[r2SCAN meta-GGA] InPd3Ba2 in R-3m, #166: 5p orbital population per In atom (occupied states) = 2.7, occupied In 5p band centre relative to EF = -2.26 eV
[r2SCAN meta-GGA] Sn5MgCa2 in Pbam, #55: Ca 3d partial density of states at the Fermi level per eV per Ca atom = 0.29, Sn 5s partial density of states at the Fermi level per eV per Sn atom = 0.073, Sn 5p partial density of states at the Fermi level per eV per Sn atom = 0.42
[r2SCAN meta-GGA] Ga8CoHo2 in P4/mmm, #123: incompressibility = 88 GPa
[r2SCAN meta-GGA] Ni2Sc2Si3 in Cmcm, #63: magnetic moment per atom = 0.00 μB/atom
[MACE-MPA-0 (machine-learned potential)] Al2Ti5Mg in Cmmm, #65: volume = 17.1 Å³/atom
[r2SCAN meta-GGA] Cu3Y2Si in Fmmm, #69: EFG Vzz (Si) = 1.36 ×10²¹ V/m², Si quadrupolar asymmetry parameter ηQ = 0.01
[r2SCAN meta-GGA] ordered Hf0.75Zr0.25 in Imm2, #44 (remark: metallic, and in good metals electrons carry most of the heat): ratio of bulk to shear moduli (K/G) = 1.88, vl = 3.98 km/s, shear wave velocity = 2.22 km/s, average sound speed v_avg = 2.47 km/s, ΘD = 260 K, theoretical minimum κL = 0.59 W/(m K)
[SevenNet-l3i5 (machine-learned potential)] ZnFe3Hf4 in P4/mmm, #123 (remark: without LO-TO splitting): maximum zone-center phonon frequency (no LO-TO splitting) = 230 cm^-1
[r2SCAN meta-GGA] AlFe3Nb2 in P6_3/mmc, #194: Fe–Fe nearest-neighbor distance = 2.36 Å, shortest Fe–Al bond length = 2.49 Å, shortest Nb–Al bond length = 2.86 Å
[HSE06 with spin–orbit coupling] ordered W0.5Mo0.5S2 in Amm2, #38, holes in the valence band: maximum PF/τ at 300 K = 4.0 ×10¹⁰ W/(m K² s), maximum PF/τ at 600 K = 14 ×10¹⁰ W/(m K² s), maximum PF/τ at 900 K = 27 ×10¹⁰ W/(m K² s)
[r2SCAN meta-GGA] Li2YbGeOS3 in Cm: heat of formation = -1.59 eV per atom
[r2SCAN+U] U3MnRb2O11 in R-3c, #167: rms atomic displacement of rubidium per Cartesian direction at 298 K = 0.106 Å, rms atomic displacement of manganese per Cartesian direction at 298 K = 0.087 Å, rms atomic displacement of uranium per Cartesian direction at 298 K = 0.064 Å, rms atomic displacement of oxygen per Cartesian direction at 298 K = 0.095 Å
[G₀W₀@r2SCAN] M'-TaYO4 in P2/c, #13, geometry: r2SCAN: calculated VBM–CBM gap = 6.32 eV; vs lab value: optical gap = 5.1 eV (at an unstated temperature, from absorption and luminescence, on a powder)
[r2SCAN+rVV10] SnPb3Br6Cl2 in C2/m, #12: mh* (∥ b) = 0.91 m_0, hole effective mass at 31° from [101] = 0.99 m_0, hole effective mass at 12° from [10−1] = 2.2 m_0
[rVV10] GeTe2 in P2_1/c, #14: frequency of the lowest Γ-point optical mode (negative values denote imaginary frequencies) = 25.35 cm^-1
[r2SCAN+rVV10] BaCdP in C2/m: shortest Cd–P bond length = 2.71 Å, shortest Ba–P bond length = 3.23 Å
[DFT (PBEsol)] GaAl2Pd3O6 in C2/m, #12: volume = 10.6 Å³/atom
[r2SCAN meta-GGA] NiPdB in Fdd2: Bader volume averaged over Ni sites = 10.3 Å³, Bader volume averaged over Pd sites = 14.7 Å³, Bader volume averaged over B sites = 7.4 Å³
[r2SCAN meta-GGA] Rh2RuZr5 in Pbam, #55: ρ × λ (worst axis) = 26.4 ×10⁻¹⁶ Ω m²
[r2SCAN meta-GGA] PrPt in Cmcm: real part of the dielectric function at 633 nm = 7.8, imaginary permittivity ε″ at 633 nm = 14
[r2SCANh] O3-MoLiO2: heat of formation = -1.97 eV per atom
[r2SCAN with spin–orbit coupling] LiSmGe in P-62m, electrons (remark: The undoped crystal's own electrons and holes change the coefficient by 10 μV/K or more up to 10¹⁹ per cm³ at 300 K, up to 10²⁰ at 600 K and up to 10²⁰ at 900 K, and the second set's often at heavier doping and lower temperature too. Those values hang on the overlap, and on giving electrons and holes the same relaxation time. r2SCAN can close a real gap. In the DFT code and without spin-orbit coupling, HSE06 gives these bands no gap): maximum PF/τ at 300 K = 6.0 ×10¹⁰ W/(m K² s), maximum PF/τ at 600 K = 11 ×10¹⁰ W/(m K² s), maximum PF/τ at 900 K = 13 ×10¹⁰ W/(m K² s)
[rev-vdW-DF2] PdSiS2Se in C2/m: cell parameter a = 14.19 Å, b-axis length = 3.454 Å, lattice parameter c = 9.287 Å, mass per unit volume = 4.247 g/cm^3, nearest-neighbor distance averaged over all atoms = 2.226 Å, interaxial angle β in the conventional cell = 107.5 degrees
[optB88-vdW] Zn3Cu2 (100) in Fdd2, #43, thickness t = 4.3 Å (remark: doubtful): DOS near EF (about ±0.2 eV) = 0.307 states/eV per atom
[DFT (PBEsol)] Al3In2As3Sb2 in Imm2, #44, +1.5% biaxial strain parallel to (001): hole effective mass mh* harmonically averaged over directions = 0.098 m_0, elastic strain energy = 2.989 meV/atom, half-trace of the in-plane stress tensor (compression negative) = 1.158 GPa
[DFT (PBEsol)] In5PAs3Sb in R3m: frequency of the lowest Γ-point optical mode (negative values denote imaginary frequencies) = 27.02 cm^-1, Tr(κL)/3 at 300 K = 9.785 W/(m K), κ_lat ⊥ c at 300 K = 10.84 W/(m K), κph ∥ c at 300 K = 7.678 W/(m K), lattice thermal conductivity (κxx + κyy + κzz)/3 at 300 K with one isotope per element = 9.806 W/(m K)
[r2SCAN+D3(BJ)] TaPt2S2Se4 in Cm, sheet, 1 layer (remark: doubtful): work function = 4.81 eV
[r2SCAN+U+rVV10] Ni(H2PO4)2·2H2O in P2_1/c, #14: cV(298 K) = 0.881 kJ/(kg K)
[r2SCAN meta-GGA] V4SrCs2O12 (100) in P4/mmm, #123, terminated by a half layer of CsSr over 4 O: surface energy = 0.52 J/m²
[r2SCAN with HSE06's shift] melt-quenched amorphous Se0.39Ge0.35As0.26 (remark: a learned potential made the glass; this method failed a lab check: Tauc gap, between like materials): calculated Tauc bandgap Eg = 0.968 eV
[PET-MAD-S 1.6+D3(BJ) (machine-learned potential)] InBi3S6 in R3m, #160, (0001) plane strained biaxially by +4.5%, remaining dimensions unchanged (remark: without LO-TO splitting): maximum zone-center phonon frequency (no LO-TO splitting) = 249 cm^-1
[r2SCAN+rVV10] NbTlRb2Cl6 in I4/m, #87: magnitude of the Nb spin magnetic moment with spin-orbit coupling = 1.24 Bohr magnetons